DFT results

trigonal Al2Cs2As2O7 in P-3m1, No. 164 / HSE06 / computed minimum vertical gap between the valence and conduction bands 5.55 eV
orthorhombic VCuSrS3 in Cmcm, No. 63 / HSE06 / computed minimum vertical gap between the valence and conduction bands 1.01 eV
tetragonal AgF2 in I4/mcm, No. 140 / HSE06 / computed minimum vertical gap between the valence and conduction bands 2.03 eV / D_calc 5.36 g/cm^3; vs experiment: AgF2 (Pbca): density 5.942 g/cm³ (293 K); AgF2 (alpha-AgF2, Pbca): band gap 2.2 eV (ceramic, spectroscopic ellipsometry)
Sr2AlSbO6 in P4/mmm / HSE06 / computed minimum vertical gap between the valence and conduction bands 3.43 eV / D_calc 5.87 g/cm^3 / energy relative to the most stable decomposition products 57 meV atom⁻¹
tetragonal Bi2CuTiCs in I-4m2, No. 119 / PBE / computed minimum vertical gap between the valence and conduction bands 0.50 eV
tetragonal HgTlI in P4/nmm, No. 129 / HSE06 / computed minimum vertical gap between the valence and conduction bands 2.54 eV / D_calc 6.33 g/cm^3
orthorhombic GeNCl in Pca2_1, No. 29 / rev-vdW-DF2 / computed minimum vertical gap between the valence and conduction bands 3.01 eV
YAuO2 in R-3m / HSE06 / computed minimum vertical gap between the valence and conduction bands 3.58 eV
beta-B2O3 / HSE06 / computed minimum vertical gap between the valence and conduction bands 10.98 eV
trigonal ZrCs2F6 in P-3m1, No. 164 / HSE06 / computed minimum vertical gap between the valence and conduction bands 9.22 eV
rhombohedral BiTbTe3 in R3m, No. 160 / HSE06 (remark: 4f levels left out) / computed minimum vertical gap between the valence and conduction bands 1.43 eV
triclinic CoLi3O3 in P1, No. 1 / HSE06 / computed minimum vertical gap between the valence and conduction bands 4.22 eV